Calculated properties

Q: What does DFT-r2SCAN give for BaCa2Mg3 [P4/mmm]?
A: The volume is 34.6 Å3/atom.

Q: What does DFT-r2SCAN give for Hf$_{4}$CoZn$_{3}$ [P4/mmm]?
A: The volume is 17.2 Å3/atom.

Task: estimate the r²SCAN+rVV10 result for C$_{12}$H$_{12}$N$_{2}$O$_{4}$ [Cc].
Answer: volume 9.1 Å3/atom

Task: estimate the r²SCAN+rVV10 result for Rb$_{4}$Ce$_{3}$InSe$_{8}$ [R$\bar{3}$m].
Answer: volume 31.9 Å3/atom

Q: What does DFT-r2SCAN give for CaAuAl4Ge2 [R-3m]?
A: The volume is 20.3 Å3/atom.

Q: What does DFT-r2SCAN give for a random alloy of Zr0.75Sc0.25Ge2 [Cmcm]?
A: The volume is 18.2 Å3/atom.

Q: What does vdW-DF2 give for CuAgZnGeS4 [I-4]?
A: The volume is 22.5 Å3/atom.

Q: What does DFT-r2SCAN give for KLa(SO4)2·H2O [P3221]?
A: The volume is 13.2 Å3/atom.

Q: What does DFT-r2SCAN give for TiV$_{2}$B$_{2}$N [Pmmn]?
A: The volume is 9.2 Å3/atom.

Q: What does DFT-PBEsol give for TaCo$_{2}$Al [P4/mmm]?
A: The volume is 12.5 Å3/atom.

Q: What does DFT-r2SCAN give for MoRhPd$_{4}$ [P2/m]?
A: The volume is 14.7 Å3/atom.

Q: What does PET-OMat-S (machine-learned potential) give for Cu$_{2}$ZnSiSe$_{2}$Te$_{2}$ [C2]?
A: The volume is 24.4 Å3/atom.

Q: What does DFT-HSE06 give for La$_{3}$Mg$_{2}$TaO$_{9}$ [P2$_{1}$/c]?
A: The volume is 12.7 Å3/atom.

Task: estimate the BEEF-vdW result for alpha-AgGaO$_{2}$ (under uniaxial strain of +1.5% in the [1$\bar{1}$00] direction).
Answer: volume 12.8 Å3/atom
When unstrained AgGaO2 (Pna21) is measured, the volume is 13.59 Å³/atom (293 K, diffraction).

Q: What does r²SCAN+rVV10 give for Bi$_{2}$CuZrS$_{5}$ [Cmc2$_{1}$]?
A: The volume is 21.6 Å3/atom.

Task: estimate the PET-OMAD-S (machine-learned potential) result for Ti3Cu2 [I4/mmm] (at 2 GPa).
Answer: volume 14.2 Å3/atom